## Ba2La3Te6 (C2/m)
r2SCAN+rVV10 results
shear modulus: 18.7 GPa
Young's modulus: 47.4 GPa
Poisson's ratio σ: 0.27
calculated density: 5.41 g cm⁻³
bulk modulus (K): 34.2 GPa
Ranganathan–Ostoja-Starzewski anisotropy index: 1.7

## SrZnGe3 (I4mm)
r²SCAN results
average volume per atom: 21 Å³ per atom

## C6H4ClN3 (P-1)
HSE06+BSE results
lowest direct exciton binding energy: 1.378 eV
spectral position of the lowest-energy bright exciton: 2.601 eV

## La12Co6Bi (Im-3)
r²SCAN results
magnetic moment per atom: 0.0 Bohr magnetons per atom

## PdGeS (Pca21)
r2SCAN+rVV10 results
calculated density: 6.85 g cm⁻³
energy relative to competing phases: -43 meV per atom
cohesive energy per atom: 4.37 eV/atom

## Pb2PdCl6 (P21/c), at 300 K
r2SCAN+rVV10 results
frequency at which the normalised accumulated lattice thermal conductivity for 100 nm crystallites reaches 50%: 26 cm-1
frequency at which the normalised accumulated lattice thermal conductivity for 100 nm crystallites reaches 90%: 93 cm-1

## SnICl (Pnma), CB electrons
HSE06+SOC results
thermopower at 600 K for a doping level of 1e+18 cm⁻³: -609 μV/K
thermopower at 600 K for a doping level of 1e+19 cm⁻³: -412 μV/K
thermopower at 600 K for a doping level of 1e+20 cm⁻³: -221 μV/K
thermopower at 600 K for a doping level of 1e+21 cm⁻³: -81 μV/K

## KNa2YCl6 (R3)
SOGGA11-X results
calculated E_g^dir: 8.521 eV

## ZrHfNbN3 (P3m1), -2.25% (0001) biaxial strain
PBEsol results
remark: doubtful
strain energy: 17.36 meV per atom

## C14H9I (Pnma), P = 3 GPa
PET-OMAD-S+D3(BJ) (machine-learned potential) results
remark: doubtful: it relaxed to a cell whose proportions differ from the given one's by over 8%
lowest optical phonon frequency at Γ (imaginary shown as negative): 25.61 cm-1

## Ta6TiVCo4 (Amm2)
PET-OMat-S (machine-learned potential) results
formation energy per atom: -0.2 eV/atom

## ReRh2 (Cmcm)
HSE06 results
lowest optical phonon frequency at Γ (imaginary shown as negative): 104.5 cm-1

## Cs3ClBr2 (P-3m1)
LDA results
formation energy per atom: -2.3 eV/atom

## Ca3Al2TiO8 (P21)
r²SCAN results
effective electron mass in the b direction: 1.3 m0
electron m* (∥ a): 1.5 m0

## HfFe4Ge6 (I-42m)
r²SCAN results
magnitude of the Fe spin magnetic moment with spin-orbit coupling: 0.94 Bohr magnetons

## Sc4C3 (I-43d), substitutional As on the Sc site, 1 out of 16
HSEsol results
calculated width of the largest electronic gap close to E_F: 1.205 eV
calculated E_gap (HOMO-LUMO): 1.205 eV

## CuMnO2 (C2/m)
vdW-DF-cx results
average volume per atom: 11 Å³ per atom
expt.: volume = 11.38 Å³/atom (diffraction)

## Ba4Nb2O9 (P63/m)
r²SCAN results
upper limit of the phonon spectrum: 793 cm-1
DOS-weighted average phonon frequency ω_av: 282 cm-1
Debye temperature from the first moment of the phonon density of states: 542 K
width of the widest forbidden frequency range between phonon bands: 28 cm-1
vibrational zero-point energy: 52.5 meV per atom
gravimetric heat capacity at constant volume (298 K): 0.352 kJ/(kg K)

## Cr3Si-type Mo3Si
r2SCAN+D3 results
formation energy per atom: -0.4 eV/atom
expt.: formation enthalpy = -117 kJ/mol (298 K)

## FeCo3Ni (R3m), substitutional Ru on the Fe site, 1 out of 7
SOGGA results
density of states within about 0.4 eV of the Fermi energy: 1.239 states/eV per atom
near-E_F spin polarization: -40.52 %
total magnetic moment per cell: 51.52 Bohr magnetons
largest on-site spin moment: 2.183 Bohr magnetons

## VCrCo2 (P4/mmm)
r²SCAN results
bare Drude plasma energy: 4.20 eV
lowest unscreened intraband plasma energy over electric-field directions: 4.11 eV
ħω of the lowest plasmon: 16.09 eV
solar absorptance α_s (opaque): 42 %
visible transmittance T_vis at a film thickness of 10 nm: 13 %
hyperbolic bandwidth: 0.00 eV

## Li6LaAs3 (R3m)
r2SCANh results
calculated minimum direct band gap: 2.54 eV
calculated electronic band gap E_g with SOC included: 1.73 eV
calculated density: 3.59 g cm⁻³
energy relative to competing phases: 27 meV per atom

## MoCo2Pt (I4/mmm), in the unit cell of MoCo2Ni
PBEsol results
mean nearest-neighbor separation: 2.502 Å
mean distance between the platinum site and the 12 closest atoms: 2.515 Å

## K3TlS3 (C2/m)
HSE06 results
calculated E_g: 2.9 eV

## ZnPbP2 (I-42d), +1% (001) biaxial strain
r²SCAN results
remark: doubtful: the gap is so narrow that the bands may be crossed or inverted
calculated E_g: 0.1 eV

## La3SbO3 (C2/m)
GW (G0W0@r2SCAN) results
quasi-particle pole strength at the valence band top: 0.76
Z factor at the conduction band edge: 0.77

## glassy Si24Te26Se50
r2SCAN+rVV10 results
remark: a learned potential made the glass
site-averaged Se Born charge: -1.19 e
site-averaged Si Born charge: 2.31 e
site-averaged Te Born charge: 0.18 e

## BaAsSe2 (C2), CB electrons
r2SCAN+SOC results
peak relaxation-time-normalized power factor at 300 K: 6.8 ×10¹⁰ W/(m K² s)
peak relaxation-time-normalized power factor at 600 K: 19 ×10¹⁰ W/(m K² s)
peak relaxation-time-normalized power factor at 900 K: 31 ×10¹⁰ W/(m K² s)

## Gd4Po3S4 (C2/m)
r2SCAN+rVV10 results
energy above hull (E_hull): 0.0 meV per atom
cohesive energy per atom: 5.21 eV/atom
calculated density: 7.20 g cm⁻³
ΔE_f with SOC: -1.821 eV/atom

## V3Fe (Pm-3n)
WC results
density of states within about 0.2 eV of the Fermi energy: 0.790 states/eV per atom

## GaSH (P1), P substituting for S (site 1 of 2), 1 in 8
rVV10 results
remark: doubtful: the cell isn't fully relaxed
energy of substitution: 2.0 eV

## PtGeTe (Pmn21)
r²SCAN results
bare Drude plasma energy: 2.13 eV
lowest unscreened intraband plasma energy over electric-field directions: 1.78 eV
ħω of the lowest plasmon: 19.00 eV
threshold photon energy ħω_ib for interband absorption: 0.50 eV
solar absorptance α_s (opaque): 49 %
visible transmittance T_vis at a film thickness of 10 nm: 17 %